r2SCAN predicts that Zn2GeO4 [R-3] has a pressure coefficient of the highest-frequency mode of 6.7 cm-1/GPa, a Grueneisen coefficient of the highest-lying vibrational mode of 1.03, a minimum mode Grüneisen parameter for frequencies at or above 50 cm-1 of -4.6 and a volumetric elastic modulus of 122 GPa. When Zn2GeO4 (R-3) is measured, the bulk modulus is 117.8 GPa (powder, 295 K, synchrotron X-ray diffraction in a diamond anvil cell).
r2SCAN predicts that the (101) surface of CoNi5 [P4/mmm] (7.1 Å film) has a work function Φ of 4.4 eV.
MACE-MPA-0 (machine-learned potential) gives monoclinic AgLu₂P₂O [#12] a cell volume per atom of 18 Å³/atom.
r2SCAN+rVV10 predicts that NbVS3 [P-6m2] has a maximum local moment m_max of 0.84 μB, a μ_0M_s of 0.00 T, an abs(P(E_F)) of 0.00 % and an energy of the lowest non-ferromagnetic order relative to the ferromagnetic state of -12 meV per magnetic atom.
r2SCAN predicts that amorphous Sn₂₅.₉Zn₈Ga₂.₆O₆₃.₆ (remark: a learned potential made the glass) has a low-frequency dielectric constant of 14.129.
HISS predicts that monoclinic AuV₂ [#12] ((100) in-plane biaxial strain of -0.5%) has a cell volume per atom of 14 Å³/atom.
r2SCAN gives LiTaN2 [C2/c] an electron density-of-states effective mass of 0.63 m0, an effective conduction band density of states (300 K) of 1.3e+19 cm^-3, an energy difference between the first and second conduction bands of 1.09 eV, a valence-band hole effective mass of 0.91 m0, a hole density-of-states effective mass of 1.2 m0 and a VB effective density of states at room temperature of 3.4e+19 cm^-3.
LAK gives hexagonal AuBa [#194] (in the unit cell of BaIr) a DOS within ~0.2 eV of E_F of 0.734 states/eV per atom and an average v_F of 4.127 10⁵ m/s.
r2SCAN predicts that tetragonal Al₅Ni₄Co [#123] has a hyperbolic window width of 0.00 eV and an average interband dielectric loss factor ε″ over the 800–2500 nm band of 13.
r2SCAN gives orthorhombic GaLa₂Ge₃ [#25] a N(E_F) of 0.51 per eV per atom.
r2SCAN predicts that amorphous Al₂₉.₇Hf₆.₆Si₂.₇O₅₆N₄.₉ (remark: a learned potential made the glass) has a low-frequency dielectric constant of 10.880.
r2SCAN+rVV10 gives monoclinic C₈H₁₀N₂O₂ [#4] an electron density-of-states effective mass of 15 m0, an effective conduction band density of states (300 K) of 1.5e+21 cm^-3, an energy difference between the first and second conduction bands of 0.00 eV, a valence-band hole effective mass of 6.1 m0, a hole density-of-states effective mass of 5.5 m0 and a VB effective density of states at room temperature of 3.2e+20 cm^-3.
HSE06 gives InAlPAs [P2221] a calculated bandgap of 1.9 eV.
r2SCAN gives a dilute substitutional C impurity at the Ge site (CGe) in CrSi2-type NbGe₂ a ΔH_sol at saturation of 3.94 eV and a volume change of the host lattice of -6.9 Å³ per solute atom.
PBEsol gives orthorhombic ordered Sn₀.₅Si₀.₅HfO₄ [#65] a B_0 of 226 GPa.
r2SCAN+rVV10 predicts that trigonal Bi₃TeS₂ (0001) [#164] (top layer S, then Bi) has an outward shift δz of outer S atoms with respect to mid-slab of 0.00 angstrom.
r2SCAN+rVV10 with HSE06 band edges gives the monolayer InSe/TaN(110) interface (remark: the sheet didn't stay whole; this method failed a lab check: a barrier's change between two contacts, against spectra) an electron barrier height of 1.074 eV and a hole barrier height of 1.338 eV.
HISS gives the (100) surface of Pt5Cu2Ga [Pbam] (10.7 Å film) a work function Φ of 4.9 eV.
r2SCAN gives orthorhombic CrTi₃B₄ [#47] a N(E_F) of 0.31 per eV per atom.
HSE06 predicts that hexagonal AlCoMg₂ [#194] has a ΔE_f of 0.1 eV/atom.
r2SCAN predicts that a random solid solution of Si₂.₈₇₅Fe₀.₁₂₅N₄ [#176] has a mixing enthalpy of 22.7 meV atom⁻¹, an interaction parameter Ω of 1.324 eV per shared site, a total spin moment per atom of 0.07 μ_B/atom, a density of 3.25 g/cm^3 and a volume expansion relative to Vegard's rule of 0.4 %.
r2SCAN+rVV10 predicts that Fm-3m LaMg3(111) on P-3m1 Pd3P2S8(0001) has a shortest interatomic distance across the interface of 2.40 angstrom and an interface dipole Δ of -2.12 eV.
r2SCAN gives rhombohedral ordered NaMg₀.₅Cd₀.₅Cl₃ [#146] a hull distance of 25 meV atom⁻¹, a cohesive energy per atom of 3.15 eV/atom and a density of 2.81 g/cm^3.
r2SCAN gives Ag2CdGeS4 [I-42m] (-1% uniaxial strain along [100]) a calculated minimum direct energy gap of 0.947 eV. Experiment gives unstrained Ag2CdGeS4 (Pna21) a band gap of 2.32 eV (UV/vis/NIR diffuse reflectance).
r2SCAN gives RbTh2(PO4)3 [C2/c] a m*_h,b of 2.1 m0, an effective hole mass along a direction tilted 4° from the c axis of 5.4 m0 and a m_h at 4° to the (100) plane normal of 29 m0.
AM05 predicts that triclinic ordered Hf₀.₅Zr₀.₅Ti₄Mn [#2] has a DOS within ~0.4 eV of E_F of 1.028 states/eV per atom.
r2SCAN+rVV10 predicts that tetragonal Bi₂FeLa₄ [#139] has a N(E_F) with SOC of 0.69 per eV per atom.
r2SCAN+U gives monoclinic ReMoNa₂O₆ [#14] an average electron effective mass of 2.30 m0.
GW (G0W0@r2SCAN) predicts that Ag2CuPSe4 [I-4] has a quasi-particle pole strength at the valence band top of 0.70 and a spectral weight of the quasiparticle peak at the CBM of 0.75.
r2SCAN+U gives triclinic MnAg₂LiCl₆ [#1] a magnetization M of 0.4 μ_B/atom.
r2SCAN gives orthorhombic HfCs₂O₃ [#63] a magnetization M of 0.0 μ_B/atom.
r2SCAN predicts that orthorhombic PtRhRu [#59] has a 4d orbital population per Ru atom (occupied states) of 7.1, an occupied Ru 4d band center relative to the Fermi level of -3.18 eV, a 4d orbital population per Rh atom (occupied states) of 8.2, an occupied Rh 4d band center relative to the Fermi level of -3.00 eV, a 5d orbital population per Pt atom (occupied states) of 8.8 and an occupied Pt 5d band center relative to the Fermi level of -4.14 eV.